α-tin monoxide in P4/nmm by r2SCAN+rVV10 → direction-averaged coefficient of linear thermal expansion (CLTE) at 300 K 16.8 10⁻⁶/K, coefficient of thermal expansion at 300 K in the full quasiharmonic approximation 19.1 10⁻⁶/K, average Gruneisen parameter at 300 K 0.78, thermal pressure coefficient at 300 K 1.6 MPa/K, relative volume increase due to zero-point motion 0.76 % of volume
C49-titanium disilicide by r2SCAN meta-GGA → direction-averaged coefficient of linear thermal expansion (CLTE) at 300 K 9.5 10⁻⁶/K, linear thermal expansivity α averaged over the range 300–1000 K 10.7 10⁻⁶/K, coefficient of thermal expansion at 300 K in the full quasiharmonic approximation 9.8 10⁻⁶/K, thermal expansivity due to electrons 0.1 10⁻⁶/K, average Gruneisen parameter at 300 K 1.45, thermal pressure coefficient at 300 K 3.6 MPa/K [experimental value: TiSi2 (Cmcm): linear thermal expansion coefficient = 10.9 10⁻⁶/K (film, 295 to 648 K, in situ substrate curvature on heating)]
AlB2-type chromium diboride in P6/mmm by r2SCAN meta-GGA → direction-averaged coefficient of linear thermal expansion (CLTE) at 300 K 6.7 10⁻⁶/K, linear thermal expansivity α averaged over the range 300–1000 K 8.9 10⁻⁶/K, coefficient of thermal expansion at 300 K in the full quasiharmonic approximation 6.9 10⁻⁶/K, average Gruneisen parameter at 300 K 1.30, thermal pressure coefficient at 300 K 4.3 MPa/K, relative volume increase due to zero-point motion 1.07 % of volume [experimental value: linear thermal expansion coefficient = 10.5 10⁻⁶/K (300 to 1300 K)]